formula; space group; system; observed; theory; remark; result
Ru; -; uniaxial [0001] strain of +1.5%; -; HSE06; -; lowest optical phonon at the zone centre (negative if imaginary) 199.7 cm⁻¹
CdRu3SiGe; I4/mmm; constrained to the Ru3ZnSiGe lattice; -; PBEsol; -; density of states within about 0.4 eV of the Fermi level 0.551 states/eV per atom
CoZnMg6O8; P4/mmm; at a temperature of 600 K; -; r2SCAN+U; -; "lattice thermal conductivity 11 W/(m K); isotopically pure lattice thermal conductivity 11 W/(m K); lattice thermal conductivity in 100 nm grains 6.6 W/(m K); lattice thermal diffusivity 2.8 mm²/s; isochoric heat capacity 4.10 MJ/(m³ K); heat capacity weighted anharmonic linewidth percent of frequency 3.2"
Mo3Zr3N4; R32; -; -; r2SCAN; -; resistivity at 300 K 78.6 μΩ cm
FePdPt2O6; Cmmm; -; -; r2SCAN+U; -; "rms displacement at 298 K (Pt, a) 0.048 Å; rms displacement at 298 K (Pt, b) 0.052 Å; rms displacement at 298 K (Pt, c) 0.049 Å; rms displacement at 298 K (O, a) 0.067 Å; rms displacement at 298 K (O, b) 0.067 Å; rms displacement at 298 K (O, c) 0.070 Å"
InNi9Sb2; P4/mmm; -; -; r2SCAN; -; "mean Bader basin volume (Ni) 11.6 Å³; mean Bader basin volume (In) 14.2 Å³; mean Bader basin volume (Sb) 16.0 Å³"
Y4As3Te; P63/mmc; -; -; r2SCAN+rVV10; -; "permittivity at 633 nm (ε1) 8.7; permittivity at 633 nm (ε2) 6.0"
AgLiSr2Te2F2; P-4m2; -; -; vdW-DF-cx; doubtful: it includes the strain energy of another functional's geometry; energy of mixing from SrLiTeF and SrAgTeF in the P4/nmm structure -4.411 meV/atom
Sn3Te2Cl2; C2/m; -; -; r2SCAN+rVV10; -; volume 31.2 Å³ per atom
RbBrO4; Pnma; -; -; r2SCAN; -; highest polar longitudinal frequency 931 cm-1
Ga2InP3; I-4m2; -3% isotropic strain within the (001) plane; -; r2SCAN; -; "energy relative to the unstrained cell 17.07 meV/atom; mean in-plane stress, positive in tension -4.260 GPa"
LaScO3–La0.5Bi0.5Sc0.25In0.75O3 heterointerface, (001) orientation, at the in-plane lattice constant of La0.5Bi0.5Sc0.25In0.75O3; -; -; -; a dielectric-dependent hybrid with spin–orbit coupling; this method failed a lab check: barrier for electrons; electron barrier from the first layer into the second -1.452 eV
RhSr; Pnma; -; -; r2SCAN; -; "nearest neighbours (Rh–Rh) 2.42 Å; nearest neighbours (Sr–Rh) 3.05 Å"
β-SnSe; Cmcm; -; -; HSE06 with spin–orbit coupling; -; "undoped conductivity over relaxation time (c, 300 K) 0.00033 ×10¹⁸ per Ω m s; undoped conductivity over relaxation time (c, 600 K) 0.070 ×10¹⁸ per Ω m s; undoped conductivity over relaxation time (c, 900 K) 0.58 ×10¹⁸ per Ω m s"
InPt4Ti3; Pmma; -; -; r2SCAN; -; states at the Fermi level 0.63 per eV per atom
CoCaOS; Cmc21; -; CoCaOS (P63mc): ordered moment = 2.72 μB (for Co, 8 K, neutron powder diffraction); TASK; -; largest spin moment on one atom 2.442 μB
RhScF6; R-3; p-type carriers; -; HSE06 with spin–orbit coupling; The holes are so heavy that they may hop rather than move in bands, which the calculation assumes; "highest power factor over relaxation time (300 K) 7.0 ×10¹⁰ W/(m K² s); highest power factor over relaxation time (600 K) 6.2 ×10¹⁰ W/(m K² s); highest power factor over relaxation time (900 K) 6.0 ×10¹⁰ W/(m K² s)"
WZrGe; Pnma; -; -; r2SCAN; -; mean interband ε2 from 800 to 2500 nm 36
Al8Fe4Yb; I4/mmm; -; -; r2SCAN; -; "states at the Fermi level per eV per atom of its element (Yb 5d) 0.40; states at the Fermi level per eV per atom of its element (Yb 4f) 1.31; states at the Fermi level per eV per atom of its element (Fe 3d) 0.83; states at the Fermi level per eV per atom of its element (Al 3p) 0.18"
Ag3KPo2; C2/m; -; -; r2SCAN+rVV10; -; energy of formation -0.31 eV per atom
MgZn3F8; Cm; holes; -; r2SCAN with spin–orbit coupling; -; "Seebeck coefficient at 300 K (doping 1e+18 per cm³) 706 μV/K; Seebeck coefficient at 300 K (doping 1e+19 per cm³) 508 μV/K; Seebeck coefficient at 300 K (doping 1e+20 per cm³) 309 μV/K; Seebeck coefficient at 300 K (doping 1e+21 per cm³) 114 μV/K"
zircon-type ZrSiO4; -; Al incorporated on the Si sublattice adjacent to Y incorporated on the Zr sublattice; -; HSE06; shallow levels aren't counted; lowest stable charge -2 e
Co2Fe(102) slab; I4/mmm; -; -; r2SCAN; -; surface energy 2.79 J/m²
B3PN2; Cmcm; -; -; PET-OMat-S (machine-learned potential); doubtful: it includes the strain energy of another functional's geometry; energy of formation -0.61 eV per atom